formula  symmetry  experimental value  functional  result
calcite-type InBO3  No. 167  -  Boltzmann equation in r2SCAN  share of the lattice thermal conductivity that is tunnelling between modes at 300 K by the Boltzmann equation in r2SCAN 1.69 %; ratio of the lattice thermal conductivity in r2SCAN at 300 K in the best direction to that in the worst 1.01; lattice thermal conductivity in r2SCAN at 300 K in the worst direction 16.51 W/(m K); mean width of the phonons, as a share of their frequency, in r2SCAN at 300 K 1.1 %; mean lattice thermal conductivity at 300 K by the Boltzmann equation in r2SCAN 16.65 W/(m K)
monoclinic In3LaN4  No. 8  -  Boltzmann equation in r2SCAN  share of the lattice thermal conductivity that is tunnelling between modes at 300 K by the Boltzmann equation in r2SCAN 0.00 %; ratio of the best direction's lattice thermal conductivity to the worst's at 300 K by the Boltzmann equation in r2SCAN 1.66; lattice thermal conductivity in r2SCAN at 300 K in the worst direction 14.2 W/(m K); mean width of the phonons, as a share of their frequency, at 300 K by the Boltzmann equation in r2SCAN 0.60 %; mean lattice thermal conductivity at 300 K by the Boltzmann equation in r2SCAN 19.04 W/(m K)
ordered Hf0.5Zr0.5O2  No. 4  -  Boltzmann equation in r2SCAN  share of the lattice thermal conductivity that is tunnelling between modes at 300 K by the Boltzmann equation in r2SCAN 5.00 %; ratio of the best direction's lattice thermal conductivity to the worst's at 300 K by the Boltzmann equation in r2SCAN 1.30; lattice thermal conductivity in its worst direction at 300 K by the Boltzmann equation in r2SCAN 7.79 W/(m K); mean width of the phonons, as a share of their frequency, in r2SCAN at 300 K 1.8 %; mean lattice thermal conductivity in r2SCAN at 300 K 8.82 W/(m K)
monoclinic SnGe2Te3  No. 8  -  Boltzmann equation in r2SCAN+rVV10  share of the lattice thermal conductivity that is tunnelling between modes at 300 K by the Boltzmann equation in r2SCAN 7.00 %; ratio of the best direction's lattice thermal conductivity to the worst's at 300 K by the Boltzmann equation in r2SCAN 1.76; lattice thermal conductivity in its worst direction at 300 K by the Boltzmann equation in r2SCAN 1.41 W/(m K); mean width of the phonons, as a share of their frequency, at 300 K by the Boltzmann equation in r2SCAN 2.00 %; mean lattice thermal conductivity at 300 K by the Boltzmann equation in r2SCAN 2.09 W/(m K)
wurtzite GaN  P63mc  thermal conductivity 230 W/(m K) (295 K)  Boltzmann equation in r2SCAN  share of the lattice thermal conductivity that is tunnelling between modes at 300 K by the Boltzmann equation in r2SCAN 0.02 %; ratio of the best direction's lattice thermal conductivity to the worst's at 300 K by the Boltzmann equation in r2SCAN 1.01; lattice thermal conductivity in r2SCAN at 300 K in the worst direction 229.8 W/(m K); mean width of the phonons, as a share of their frequency, at 300 K by the Boltzmann equation in r2SCAN 0.17 %; mean lattice thermal conductivity at 300 K by the Boltzmann equation in r2SCAN 230.70 W/(m K)
MgSnP2  I-42d  -  Boltzmann equation in r2SCAN+rVV10  share of the lattice thermal conductivity that is tunnelling between modes at 300 K by the Boltzmann equation in r2SCAN 0.71 %; ratio of the best direction's lattice thermal conductivity to the worst's at 300 K by the Boltzmann equation in r2SCAN 1.13; lattice thermal conductivity in its worst direction at 300 K by the Boltzmann equation in r2SCAN 17.92 W/(m K); mean width of the phonons, as a share of their frequency, in r2SCAN with dispersion forces at 300 K 0.8 %; mean lattice thermal conductivity at 300 K by the Boltzmann equation in r2SCAN 18.70 W/(m K)
Y3InO6  Pnnm  -  Boltzmann equation in r2SCAN  share of the lattice thermal conductivity that is tunnelling between modes at 300 K by the Boltzmann equation in r2SCAN 18.37 %; ratio of the best direction's lattice thermal conductivity to the worst's at 300 K by the Boltzmann equation in r2SCAN 3.64; lattice thermal conductivity in r2SCAN at 300 K in the worst direction 1.99 W/(m K); mean width of the phonons, as a share of their frequency, at 300 K by the Boltzmann equation in r2SCAN 2.60 %; mean lattice thermal conductivity at 300 K by the Boltzmann equation in r2SCAN 3.86 W/(m K)
Gd3InO6  R-3  -  Boltzmann equation in r2SCAN+rVV10  share of the lattice thermal conductivity that is tunnelling between modes at 300 K by the Boltzmann equation in r2SCAN 3.75 %; mean width of the phonons, as a share of their frequency, at 300 K by the Boltzmann equation in r2SCAN 1.59 %
rhombohedral ordered Hg0.5Zn0.5S  No. 160  -  Boltzmann equation in r2SCAN  share of the lattice thermal conductivity that is tunnelling between modes at 300 K by the Boltzmann equation in r2SCAN 5.94 %; ratio of the best direction's lattice thermal conductivity to the worst's at 300 K by the Boltzmann equation in r2SCAN 1.69; lattice thermal conductivity in its worst direction at 300 K by the Boltzmann equation in r2SCAN 1.18 W/(m K); mean width of the phonons, as a share of their frequency, at 300 K by the Boltzmann equation in r2SCAN 4.58 %; mean lattice thermal conductivity in r2SCAN at 300 K 1.7 W/(m K)
tetragonal ordered Mg0.25Cd0.25Zn0.5O  No. 121  -  Boltzmann equation in r2SCAN  share of the lattice thermal conductivity that is tunnelling between modes at 300 K by the Boltzmann equation in r2SCAN 1.00 %; ratio of the best direction's lattice thermal conductivity to the worst's at 300 K by the Boltzmann equation in r2SCAN 1.30; lattice thermal conductivity in its worst direction at 300 K by the Boltzmann equation in r2SCAN 11.81 W/(m K); mean width of the phonons, as a share of their frequency, at 300 K by the Boltzmann equation in r2SCAN 1.10 %; mean lattice thermal conductivity in r2SCAN at 300 K 14.2 W/(m K)
Ba6ZrS8  Fm-3m  -  Boltzmann equation in r2SCAN  share of the lattice thermal conductivity that is tunnelling between modes at 300 K by the Boltzmann equation in r2SCAN 6.24 %; ratio of the best direction's lattice thermal conductivity to the worst's at 300 K by the Boltzmann equation in r2SCAN 1.00; lattice thermal conductivity in r2SCAN at 300 K in the worst direction 2.43 W/(m K); mean width of the phonons, as a share of their frequency, at 300 K by the Boltzmann equation in r2SCAN 2.89 %; mean lattice thermal conductivity at 300 K by the Boltzmann equation in r2SCAN 2.43 W/(m K)
monoclinic CdCu2GeTe3Se  No. 8  -  Boltzmann equation in r2SCAN+rVV10  share of the lattice thermal conductivity that is tunnelling between modes at 300 K by the Boltzmann equation in r2SCAN 2.00 %; ratio of the best direction's lattice thermal conductivity to the worst's at 300 K by the Boltzmann equation in r2SCAN 1.22; lattice thermal conductivity in its worst direction at 300 K by the Boltzmann equation in r2SCAN 3.71 W/(m K); mean width of the phonons, as a share of their frequency, at 300 K by the Boltzmann equation in r2SCAN 2.20 %; mean lattice thermal conductivity in r2SCAN with dispersion forces at 300 K 4.16 W/(m K)
cubic ordered In0.75Ga0.25P  No. 215  -  Boltzmann equation in r2SCAN  share of the lattice thermal conductivity that is tunnelling between modes at 300 K by the Boltzmann equation in r2SCAN 0.34 %; ratio of the best direction's lattice thermal conductivity to the worst's at 300 K by the Boltzmann equation in r2SCAN 1.00; lattice thermal conductivity in its worst direction at 300 K by the Boltzmann equation in r2SCAN 49.12 W/(m K); mean width of the phonons, as a share of their frequency, in r2SCAN at 300 K 0.3 %; mean lattice thermal conductivity in r2SCAN at 300 K 49.12 W/(m K)
Al4GeO8  C2/m  -  Boltzmann equation in r2SCAN  share of the lattice thermal conductivity that is tunnelling between modes at 300 K by the Boltzmann equation in r2SCAN 1.81 %; ratio of the best direction's lattice thermal conductivity to the worst's at 300 K by the Boltzmann equation in r2SCAN 2.54; lattice thermal conductivity in its worst direction at 300 K by the Boltzmann equation in r2SCAN 16.24 W/(m K); mean width of the phonons, as a share of their frequency, at 300 K by the Boltzmann equation in r2SCAN 0.83 %; mean lattice thermal conductivity in r2SCAN at 300 K 26.9 W/(m K)
tetragonal Al2GeS  No. 122  -  Boltzmann equation in r2SCAN+rVV10  share of the lattice thermal conductivity that is tunnelling between modes at 300 K by the Boltzmann equation in r2SCAN 1.14 %; ratio of the best direction's lattice thermal conductivity to the worst's at 300 K by the Boltzmann equation in r2SCAN 1.03; lattice thermal conductivity in its worst direction at 300 K by the Boltzmann equation in r2SCAN 17.51 W/(m K); mean width of the phonons, as a share of their frequency, at 300 K by the Boltzmann equation in r2SCAN 0.69 %; mean lattice thermal conductivity at 300 K by the Boltzmann equation in r2SCAN 17.67 W/(m K)
monoclinic TiYO3F  No. 12  -  Boltzmann equation in r2SCAN  share of the lattice thermal conductivity that is tunnelling between modes at 300 K by the Boltzmann equation in r2SCAN 11.00 %; ratio of the best direction's lattice thermal conductivity to the worst's at 300 K by the Boltzmann equation in r2SCAN 2.49; lattice thermal conductivity in its worst direction at 300 K by the Boltzmann equation in r2SCAN 2.45 W/(m K); mean width of the phonons, as a share of their frequency, at 300 K by the Boltzmann equation in r2SCAN 3.20 %; mean lattice thermal conductivity in r2SCAN at 300 K 4.21 W/(m K)